Q: What does r²SCAN give for PdGaCrO6 (P42nm) (at 600 K)?
A: The lattice thermal conductivity along the a axis is 7.1 W/(m·K), the b-direction phonon thermal conductivity kph is 7.1 W/(m·K) and the lattice part of the thermal conductivity along c is 9.3 W/(m·K).

Task: estimate the r²SCAN result for CuWO4 (P-1) (at 300 K).
Answer: lattice thermal conductivity along the a axis 5.2 W/(m·K), b-direction phonon thermal conductivity kph 4.7 W/(m·K) and lattice part of the thermal conductivity along c 5.1 W/(m·K)

Task: estimate the r²SCAN result for Mg2SiO4 (P-3m1) (T = 600 K).
Answer: lattice thermal conductivity along the a axis 3.4 W/(m·K), b-direction phonon thermal conductivity kph 3.4 W/(m·K) and lattice part of the thermal conductivity along c 7.5 W/(m·K)

Task: estimate the r²SCAN result for BaLa2Ta2N6 (I4/mmm) (T = 300 K).
Answer: lattice thermal conductivity along the a axis 6.8 W/(m·K), b-direction phonon thermal conductivity kph 6.8 W/(m·K) and lattice part of the thermal conductivity along c 2.4 W/(m·K)

Q: What does r2SCAN+U+rVV10 give for RbCrCl3 (C2/c) (at 300 K)?
A: The lattice thermal conductivity along the a axis is 0.49 W/(m·K), the b-direction phonon thermal conductivity kph is 0.43 W/(m·K) and the lattice part of the thermal conductivity along c is 0.82 W/(m·K).

Q: What does r²SCAN give for Na2Mg(SeO4)2·2H2O (P-1) (T = 300 K)?
A: The lattice thermal conductivity along the a axis is 2.2 W/(m·K), the b-direction phonon thermal conductivity kph is 1.9 W/(m·K) and the lattice part of the thermal conductivity along c is 1.4 W/(m·K).

Task: estimate the r²SCAN result for SmPO4 (P21/c) (at 300 K).
Answer: lattice thermal conductivity 3.5 W/(m·K), monoisotopic lattice thermal conductivity 3.5 W/(m·K), κph with boundary scattering for 100 nm grains 2.7 W/(m·K), phonon thermal diffusivity 1.5 mm²/s, isochoric heat capacity per unit volume 2.33 MJ/(m³ K) and mode-heat-capacity-weighted average anharmonic linewidth as a percentage of frequency 1.8
Measurements on it find a thermal conductivity of 2.87 W/(m K) (polycrystal, 298 K, from thermal diffusivity).

Q: What does r²SCAN give for YSc3(BO3)4 (P-1) (T = 300 K)?
A: The lattice thermal conductivity along the a axis is 7.6 W/(m·K), the b-direction phonon thermal conductivity kph is 7.3 W/(m·K) and the lattice part of the thermal conductivity along c is 7.0 W/(m·K).

Task: estimate the r2SCAN+rVV10 result for K2BiScTe4 (P2/m) (T = 300 K).
Answer: lattice thermal conductivity 1.9 W/(m·K), monoisotopic lattice thermal conductivity 1.9 W/(m·K), κph with boundary scattering for 100 nm grains 1.5 W/(m·K), phonon thermal diffusivity 1.6 mm²/s, isochoric heat capacity per unit volume 1.18 MJ/(m³ K) and mode-heat-capacity-weighted average anharmonic linewidth as a percentage of frequency 2.3

Task: estimate the r²SCAN result for YScV2O8 (I-4m2) (at 300 K).
Answer: lattice thermal conductivity along the a axis 2.7 W/(m·K), b-direction phonon thermal conductivity kph 2.7 W/(m·K) and lattice part of the thermal conductivity along c 3.2 W/(m·K)

Task: estimate the r²SCAN result for Sr2MnN3 (Cmce) (T = 300 K).
Answer: lattice thermal conductivity along the a axis 4.1 W/(m·K), b-direction phonon thermal conductivity kph 3.2 W/(m·K) and lattice part of the thermal conductivity along c 3.7 W/(m·K)

Task: estimate the r2SCAN+U result for Zr2MoO6 (P-1) (T = 600 K).
Answer: lattice thermal conductivity along the a axis 11 W/(m·K), b-direction phonon thermal conductivity kph 6.5 W/(m·K) and lattice part of the thermal conductivity along c 8.1 W/(m·K)

Q: What does r2SCAN+U give for AlCrF6 (R-3) (at 300 K)?
A: The lattice thermal conductivity is 16 W/(m·K), the monoisotopic lattice thermal conductivity is 16 W/(m·K), the κph with boundary scattering for 100 nm grains is 11 W/(m·K), the phonon thermal diffusivity is 5.5 mm²/s, the isochoric heat capacity per unit volume is 2.84 MJ/(m³ K) and the mode-heat-capacity-weighted average anharmonic linewidth as a percentage of frequency is 1.2.

Task: estimate the r²SCAN result for Dy4B6O15 (C2/c) (at 600 K).
Answer: lattice thermal conductivity 2.7 W/(m·K), monoisotopic lattice thermal conductivity 2.7 W/(m·K), κph with boundary scattering for 100 nm grains 2.4 W/(m·K), phonon thermal diffusivity 0.73 mm²/s, isochoric heat capacity per unit volume 3.66 MJ/(m³ K) and mode-heat-capacity-weighted average anharmonic linewidth as a percentage of frequency 3.3

Q: What does r2SCAN+U give for YCrTiO5 (Pbam) (T = 300 K)?
A: The lattice thermal conductivity is 5.2 W/(m·K), the monoisotopic lattice thermal conductivity is 5.3 W/(m·K), the κph with boundary scattering for 100 nm grains is 3.9 W/(m·K), the phonon thermal diffusivity is 1.9 mm²/s, the isochoric heat capacity per unit volume is 2.70 MJ/(m³ K) and the mode-heat-capacity-weighted average anharmonic linewidth as a percentage of frequency is 2.1.

Q: What does r2SCAN+rVV10 give for BaSrTe2 (R-3m) (T = 300 K)?
A: The lattice thermal conductivity is 7.1 W/(m·K), the monoisotopic lattice thermal conductivity is 7.3 W/(m·K), the κph with boundary scattering for 100 nm grains is 5.1 W/(m·K), the phonon thermal diffusivity is 7.0 mm²/s, the isochoric heat capacity per unit volume is 1.02 MJ/(m³ K) and the mode-heat-capacity-weighted average anharmonic linewidth as a percentage of frequency is 0.87.